When rhombohedral IGZO (InGaZnO4) [R3m] ((11-20) in-plane biaxial strain of +3%) is calculated with DFT-PBEsol, the theoretical minimum vertical band gap is 0.877 eV. Experimentally, unstrained InGaZnO4 (R-3m) has a band gap of 3.27 eV (powder, optical gap).
When hexagonal Nb3SeS3 [P63/m] is calculated with DFT-r2SCAN, the optical dielectric constant (real part, 633 nm) is 10 and the ε2 at 633 nm is 9.1.
When holes in hexagonal TbAuSn [P63mc] is calculated with r²SCAN + SOC (remark: The undoped crystal's own electrons and holes change the coefficient by 10 μV/K or more up to 10²⁰ per cm³ at 300 K, up to 10²⁰ at 600 K and up to 10²⁰ at 900 K, and the second set's often at heavier doping and lower temperature too. Those values, of which some even have their sign reversed, hang on the overlap, and on giving electrons and holes the same relaxation time. r2SCAN can close a real gap. In the DFT code and without spin-orbit coupling, HSE06 gives these bands no gap), the thermopower at 900 K for a doping level of 1e+18 cm⁻³ is -20 uV/K, the thermopower at 900 K for a doping level of 1e+19 cm⁻³ is -20 uV/K, the thermopower at 900 K for a doping level of 1e+20 cm⁻³ is -13 uV/K and the thermopower at 900 K for a doping level of 1e+21 cm⁻³ is 22 uV/K.
We ran DFT-r2SCAN on monoclinic AgSi2BO6 [C2/c] and found that its avg. on-site spring constant k of Ag is 97 N/m, its avg. on-site spring constant k of Si is 740 N/m, its avg. on-site spring constant k of B is 481 N/m and its avg. on-site spring constant k of O is 392 N/m.
We ran DFT-r2SCAN on the (001) face of Ruddlesden-Popper Rb3Cd2Cl7 (d_slab = 13.1 Å) and found that its conduction band minimum below the vacuum level is 3.12 eV.
When AgCuGeSe3 [Cc] is calculated with GW (G0W0 from HSE06), the VBM quasiparticle weight Z is 0.71 and the quasiparticle weight at the conduction band minimum is 0.74.
When CrTiTe4 [P2/m] is calculated with r²SCAN+rVV10, the unscreened plasma frequency is 2.59 eV, the square root of the mean-square Fermi velocity is 4.54 ×10⁵ m/s, the ρ0λ product is 35.4 ×10⁻¹⁶ Ω m², the lowest Drude plasma frequency is 1.72 eV, the ħω_p (max) is 3.59 eV and the product of resistivity and electron mean free path along the most favourable axis is 19.8 ×10⁻¹⁶ Ω m².
We ran r²SCAN+U on trigonal BaNi(PO4)2 [P-3] and found that its mean net atomic charge of Ba from Bader analysis is 1.71 e, its mean net atomic charge of Ni from Bader analysis is 1.69 e, its mean net atomic charge of P from Bader analysis is 3.86 e and its mean net atomic charge of O from Bader analysis is -1.39 e.
When hexagonal AgBiSeS [P63mc] is calculated with r²SCAN + SOC (remark: The undoped crystal's own electrons and holes change the coefficient by 10 μV/K or more up to 10¹⁹ per cm³ at 600 K and up to 10²⁰ at 900 K, and the second set's often at heavier doping and lower temperature too. Those values, of which some even have their sign reversed, hang on the gap, and on giving electrons and holes the same relaxation time. r2SCAN usually makes a gap too narrow. HSE06 gives these bands a gap of 0.85 eV), the intrinsic Seebeck coefficient along the a axis at 600 K is -377 uV/K, the intrinsic Seebeck coefficient along the a axis at 900 K is -240 uV/K, the Seebeck tensor component Scc at 600 K without doping is 356 uV/K and the Seebeck tensor component Scc at 900 K without doping is 279 uV/K.
When a Si_Sb center in wurtzite-derived Mg2SbN3 is calculated with r²SCAN with HSE06 band edges, the ZPL energy for electron capture by the 0 charge state is 1.43 eV, the Franck-Condon shift dFC for capture of an electron by a center of charge 0 is 0.56 eV, the mean energy of the phonons coupled to electron capture by a center of charge 0 is 68 meV, the lower-bound Huang-Rhys factor for capture of an electron by the defect with charge 0 is 8.1, the classical energy barrier to non-radiative electron capture by the defect in charge state 0 is 0.35 eV and the emission peak energy for radiative electron capture in charge state 0 is 0.88 eV.
When Sc3RuAl3Si2 [P-62m] is calculated with DFT-r2SCAN, the Ru NQCC (absolute value) is 18.4 MHz, the highest-frequency Ru NQR line is 5.52 MHz, the electric field gradient Vzz at Al is -2.84 ×10²¹ V/m², the EFG asymmetry (Al) is 0.59, the Al NQCC (absolute value) is 10.1 MHz and the highest-frequency Al NQR line is 2.85 MHz.
We ran DFT-r2SCAN on the (101) face of tetragonal protactinium dicarbide (PaC2) [I4/mmm] (C-terminated, with C beneath) and found that its electron work function is 6.14 eV.
We ran r²SCAN shifted to the HSE06 gap on TlTaTeO6 [P312] and found that its n⊥c (λ = 589 nm) is 2.03 and its index of refraction for c-polarized light (589 nm) is 1.97.
We ran DFT-r2SCAN on tetragonal YNiIn5 [P4/mmm] (remark: metallic, and in good metals electrons carry most of the heat) and found that its B/G ratio is 2.58, its longitudinal acoustic velocity is 3.75 km/s, its transverse elastic wave velocity vt is 1.90 km/s, its average acoustic velocity is 2.13 km/s, its T_Debye is 225 K and its minimum lattice thermal conductivity κ_min is 0.53 W/m·K.
When MgRhIr2 [Imma] is calculated with DFT-r2SCAN, the perceptual lightness L* is 89, the redness (a*) is -1, the b* value is 5 and the CIELAB chroma C* is 5.
We ran DFT-r2SCAN on monoclinic LaYCr2C3 [Cm] and found that its average Bader volume of La is 20.6 Å³, its average Bader volume of Y is 15.4 Å³, its average Bader volume of Cr is 10.8 Å³ and its average Bader volume of C is 14.5 Å³.